Calculated properties

* Y4P3S [I4/mmm]: r²SCAN+rVV10 average volume per atom 22.2 Å³ per atom
* CoRhAs [Pnma]: DFT-r2SCAN average volume per atom 12.9 Å³ per atom [expt.: volume 12.99 Å³/atom (diffraction)]
* TlCdPuBr6 [P-31c]: r²SCAN+U average volume per atom 37.1 Å³ per atom
* NbV2O6 [P1]: r²SCAN+U average volume per atom 11.4 Å³ per atom
* BeZnTe2 [Pmn21]: PET-OMat-S+D3(BJ) (machine-learned potential) average volume per atom 24.8 Å³ per atom
* HfZrMo2Ge2 [I4mm]: r²SCAN+SOC average volume per atom 17.5 Å³ per atom
* Rb2MnSe2S [P-1]: r²SCAN+rVV10 average volume per atom 31.2 Å³ per atom
* Al6SbAs5 [Cm]: r²SCAN0 average volume per atom 24.4 Å³ per atom